Calculated properties

Within r2SCAN+U, Ba3CrZr2O9 (space group C2/m, #12) is found to have a net magnetic moment μ of 0.00 μ_B/atom.
CuBe2Cl6 (space group C2/c) was studied in r2SCAN+U+rVV10, where its net magnetic moment μ equals 0.00 μ_B/atom.
Within r2SCAN, BaSr2RuO6 (space group P21/c) is found to have a net magnetic moment μ of 0.20 μ_B/atom.
Sc2MnAlBi (space group Pmc2_1, #26) was studied in r2SCAN+rVV10 (remark: the magnetic order is undecided), where its net magnetic moment μ equals 0.60 μ_B/atom.
ordered In1.5Al0.5O3 (space group Ia-3, #206) was studied in HSE06, where its net magnetic moment μ equals 0.00 μ_B/atom.
Sc4MgO (space group C2/c, #15) was studied in r2SCAN, where its net magnetic moment μ equals 0.30 μ_B/atom.
PuCoBC (space group P4/nmm) was studied in r2SCAN, where its net magnetic moment μ equals 1.03 μ_B/atom.
CuTa2O6 (space group C2/m) was studied in r2SCAN+U, where its net magnetic moment μ equals 0.00 μ_B/atom.
Within r2SCAN, YbGeF7 (space group P2_1, #4) is found to have a net magnetic moment μ of 0.11 μ_B/atom.
Within r2SCAN, Na2CrO4 (space group Fddd, #70) is found to have a net magnetic moment μ of 0.00 μ_B/atom.
Fe3Ni2 (space group P4/mmm) (+1.6% uniaxial strain along [100]) was studied in MGGAC, where its net magnetic moment μ equals 1.99 μ_B/atom. When unstrained Fe0.6Ni0.4 (alloy, Fm-3m) is measured, the saturation moment per atom is 1.78 μB (magnetisation).
YSb15Br48 (space group Cm, #8) was studied in HSE06+D3, where its net magnetic moment μ equals 0.00 μ_B/atom.
Within AM05+U, Gd3CsNa2S6 (space group C2/m, #12) is found to have a net magnetic moment μ of 1.75 μ_B/atom.
Within HSE06+D3, PoSe2 (space group C2/m, #12) is found to have a net magnetic moment μ of 0.00 μ_B/atom.
CaNiScO4 (space group P2_1/c, #14) was studied in r2SCAN+U (remark: the magnetic order is undecided), where its net magnetic moment μ equals 0.14 μ_B/atom.
Within r2SCAN+D4, BiScAlTe3 (space group R-3m) is found to have a net magnetic moment μ of 0.00 μ_B/atom.
Within r2SCAN, CuMn3Cr8S16 (space group R3m, #160) is found to have a net magnetic moment μ of 1.36 μ_B/atom.
YNbRu4Sn2 (space group P4/mmm, #123) was studied in r2SCAN, where its net magnetic moment μ equals 0.00 μ_B/atom.
Sr2CrTaO6 (space group P4/mbm, #127) (spins ferromagnetic) was studied in PBEsol+SOC, where its net magnetic moment μ equals 0.29 μ_B/atom.
Within r2SCAN, ScCuAl (space group Amm2, #38) is found to have a net magnetic moment μ of 0.00 μ_B/atom.
GdTe2 (space group P4/nmm, #129) was studied in PBEsol+SOC, where its net magnetic moment μ equals 2.29 μ_B/atom.
SrLa16Au24Al7 (space group Cm, #8) was studied in PBEsol, where its net magnetic moment μ equals 0.00 μ_B/atom.
Within r2SCAN, TiVRu2 (space group Fm-3m, #225) is found to have a net magnetic moment μ of 0.00 μ_B/atom.
Within r2SCAN, La8MgCo2 (space group C2/m, #12) is found to have a net magnetic moment μ of 0.07 μ_B/atom.